At the HSE06 hybrid DFT level, AuB (I4/mmm) (lattice parameters set to PtB values) shows a calculated electronic band gap of 0.00 eV. According to HSE06 hybrid DFT, Cd3PbS3Se (P4/mmm) (lattice parameters set to Cd3HgS3Se values) has a calculated electronic band gap of 0.00 eV. According to HSE06 hybrid DFT, HfIrGa (F-43m) has a calculated electronic band gap of 0.00 eV. At the r2SCAN meta-GGA level, BaCrF6 (R-3m) (at 12 GPa) (remark: doubtful: the run may have ended in a false, metastable or unconverged electronic or spin state) shows a calculated electronic band gap of 0.00 eV. According to HSE06 hybrid DFT, Sr2BC5 (C2) has a calculated electronic band gap of 0.00 eV. According to rev-vdW-DF2, Fe2IrAl3 (P4/mmm) has a calculated electronic band gap of 0.00 eV. At the r2SCAN meta-GGA level, Ba4AcIn2SnO10 (P4/mmm) shows a calculated electronic band gap of 0.00 eV. According to r2SCAN meta-GGA, YMg4Au (P-62m) has a calculated electronic band gap of 0.00 eV. At the mBEEF level, the RbVO3 (010) surface (Pbcm) (film 17.0 angstroms in thickness) shows a calculated electronic band gap of 3.15 eV. Experimentally, bulk RbVO3 (Pbcm) has a band gap of 3.1 eV (powder, 295 K, diffuse reflectance). According to HSEsol, Ba2Ag2S3O (Fmmm) has a calculated electronic band gap of 0.00 eV. According to HSE06 hybrid DFT, Nb3SICl6 (P3m1) has a calculated electronic band gap of 1.68 eV. According to HSE06 hybrid DFT, Dy2Te4SO14 (P-1) (remark: 4f levels left out) has a calculated electronic band gap of 4.91 eV. At the HSE06 hybrid DFT level, ScAuAg (P4/nmm) shows a calculated electronic band gap of 0.00 eV. At the HSE06 hybrid DFT level, FrPH4 (Cmcm) shows a calculated electronic band gap of 3.24 eV. At the r2SCAN meta-GGA level, Ba2Ge2Bi (P21/m) shows a calculated electronic band gap of 0.24 eV. According to HSE06 hybrid DFT, Mg2VN3 (Cmc21) has a calculated electronic band gap of 3.04 eV. According to r²SCAN+rVV10, Mg2PN3 (Cmc21) has a calculated electronic band gap of 4.28 eV. In experiments on it, the band gap is 5.3 eV (powder, N K-edge X-ray emission and absorption spectroscopy). According to r²SCAN+D3(BJ)-ATM, Hf2IrAl8 (P4/mmm) has a calculated electronic band gap of 0.00 eV. According to HSE06 hybrid DFT, (CNS3Br)(AsF6) (P-1) has a calculated electronic band gap of 1.44 eV. At the HSE06 hybrid DFT level, Al3GaTe6 (P1) shows a calculated electronic band gap of 1.18 eV. At the HSE06 hybrid DFT level, C20H24CuN18O8 (P-1) shows a calculated electronic band gap of 3.74 eV. According to DFT-LDA, ZrO2 (Pca21) (-3% isotropic strain within the (010) plane) has a calculated electronic band gap of 3.77 eV. As measured, ZrO2 (phase not stated) has a band gap of 5.8 eV (gate oxide). At the r2SCAN meta-GGA level, the Sc6ZnBi2 (10-10) surface (P-62m) (film 20.2 angstroms in thickness) shows a calculated electronic band gap of 0.00 eV. At the r2SCAN meta-GGA level, Lu2Fe3Si5 (P4/mnc) shows a calculated electronic band gap of 0.00 eV. Experiment gives it a band gap of 0 eV (Sc2Fe3Si5 type, a metal, no gap). According to DFT (PBEsol), InGaAl2N3P (R3m) (2 + 2 superlattice) has a calculated electronic band gap of 0.00 eV. At the HSE12s+SOC level, ZrTaSnS6 (P3m1) (lattice parameters set to ZrTaSnSe6 values) shows a calculated electronic band gap of 0.00 eV. According to HSE06 hybrid DFT, NiAl2TeO6 (C2/c) has a calculated electronic band gap of 3.90 eV. At the HSE06 hybrid DFT level, a random alloy of CuxAg1−xGaSe2 (x = 0.125) (I-42d) shows a calculated electronic band gap of 1.36 eV. According to HSE06 hybrid DFT, Yb3B5O12 (Pmna) has a calculated electronic band gap of 4.40 eV. According to HSE06 hybrid DFT, thortveitite-type Mn2As2O7 has a calculated electronic band gap of 3.47 eV. At the WC level, TlSe-type InGaSe2 shows a calculated electronic band gap of 0.00 eV. According to PBEsol+D3(BJ), Na2ZnCl2Br2 (Cmmm) has a calculated electronic band gap of 3.24 eV.